DFT results

formula & symmetry & case & method & cell volume per atom [Å³/atom] & experimental value \\
\hline
monoclinic TiV3O9 & #15 & - & r2SCAN & 15.4 & - \\
RbMgSb & P4/nmm & at 0.5 GPa & r2SCAN & 33.4 & - \\
beta-gallium(II) sulfide & - & - & r2SCAN+D3(BJ) & 21.5 & volume 21.57 Å³/atom (diffraction) \\
cubic BaSrHgPb & #216 & - & r2SCAN & 35.7 & - \\
orthorhombic KBi2Cl8 & #65 & - & r2SCAN+rVV10 & 27.5 & - \\
monoclinic Cs3Lu2Sc7Te12 & #12 & - & r2SCAN+rVV10 & 30.9 & - \\
monoclinic Hf2ZrPd4P4 & #6 & - & r2SCAN & 16.7 & - \\
La2AlRhO6 & Fm-3m & - & r2SCAN & 11.5 & - \\